crystal; symmetry; system; method; remark; result; experiment
alpha-GeSe; Pnma; temperature: 300; Boltzmann equation in r²SCAN+rVV10; -; "average lattice thermal conductivity at 300 K from the Boltzmann transport equation with r2SCAN 4.68 W/m-K; lowest principal lattice thermal conductivity at 300 K from the phonon Boltzmann equation with r2SCAN force constants 1.40 W/m-K; κph anisotropy ratio (max/min, 300 K, r2SCAN-BTE) 6.40; r2SCAN BTE mode-averaged phonon linewidth normalized by frequency at 300 K 1.00 %; off-diagonal fraction κOD/κL at 300 K (BTE, r2SCAN) 3.00 %"; thermal conductivity 2.5 W/(m K) (300 K)
ThMgSbN; P4/nmm; temperature: 300; Boltzmann equation in r²SCAN; -; "average lattice thermal conductivity at 300 K from the Boltzmann transport equation with r2SCAN 7.24 W/m-K; minimum over directions of the r2SCAN lattice thermal conductivity (LTC) at 300 K 2.80 W/m-K; r2SCAN anisotropy ratio (max/min) of the lattice thermal conductivity κL at 300 K 3.4; average frequency-normalised phonon broadening at 300 K at the r2SCAN level 1.3 %; off-diagonal fraction κOD/κL at 300 K (BTE, r2SCAN) 1.81 %"; -
Ge2Te3; R-3; temperature: 300; Boltzmann equation in r²SCAN+D4; -; "average lattice thermal conductivity at 300 K from the Boltzmann transport equation with r2SCAN 0.55 W/m-K; lowest principal lattice thermal conductivity at 300 K from the phonon Boltzmann equation with r2SCAN force constants 0.29 W/m-K; κph anisotropy ratio (max/min, 300 K, r2SCAN-BTE) 2.40; r2SCAN BTE mode-averaged phonon linewidth normalized by frequency at 300 K 3.29 %; off-diagonal fraction κOD/κL at 300 K (BTE, r2SCAN) 16.00 %"; -
MgZn2O3; Imm2; temperature: 300; Boltzmann equation in r²SCAN; -; "average lattice thermal conductivity at 300 K from the Boltzmann transport equation with r2SCAN 34.13 W/m-K; minimum over directions of the r2SCAN lattice thermal conductivity (LTC) at 300 K 30.2 W/m-K; κph anisotropy ratio (max/min, 300 K, r2SCAN-BTE) 1.29; r2SCAN BTE mode-averaged phonon linewidth normalized by frequency at 300 K 0.96 %; off-diagonal fraction κOD/κL at 300 K (BTE, r2SCAN) 0.86 %"; -
half-Heusler ScPtSb; -; temperature: 300, grain: 50; Boltzmann equation in r²SCAN; -; "average lattice thermal conductivity at 300 K from the Boltzmann transport equation with r2SCAN 12.23 W/m-K; lowest principal lattice thermal conductivity at 300 K from the phonon Boltzmann equation with r2SCAN force constants 12.23 W/m-K; κph anisotropy ratio (max/min, 300 K, r2SCAN-BTE) 1.00; r2SCAN BTE mode-averaged phonon linewidth normalized by frequency at 300 K 0.63 %; off-diagonal fraction κOD/κL at 300 K (BTE, r2SCAN) 0.49 %; isotropically averaged lattice contribution to the thermal conductivity for a crystallite size of 50 nm at 300 K (DFT, r2SCAN) 5 W/m-K"; -
Mg2Ge2As3P; C2; -; Boltzmann equation in r²SCAN; -; "average lattice thermal conductivity at 300 K from the Boltzmann transport equation with r2SCAN 14.27 W/m-K; lowest principal lattice thermal conductivity at 300 K from the phonon Boltzmann equation with r2SCAN force constants 13.51 W/m-K; κph anisotropy ratio (max/min, 300 K, r2SCAN-BTE) 1.14; r2SCAN BTE mode-averaged phonon linewidth normalized by frequency at 300 K 0.76 %; off-diagonal fraction κOD/κL at 300 K (BTE, r2SCAN) 0.53 %"; -
La2SnTe; I4_1/amd; temperature: 300; Boltzmann equation in r²SCAN; "without scattering by electrons; metallic, and in good metals electrons carry most of the heat; the lattice part leaves out scattering by electrons, so may be too high"; "average lattice thermal conductivity at 300 K from the Boltzmann transport equation with r2SCAN 17.74 W/m-K; lowest principal lattice thermal conductivity at 300 K from the phonon Boltzmann equation with r2SCAN force constants 14.30 W/m-K; κph anisotropy ratio (max/min, 300 K, r2SCAN-BTE) 1.36"; -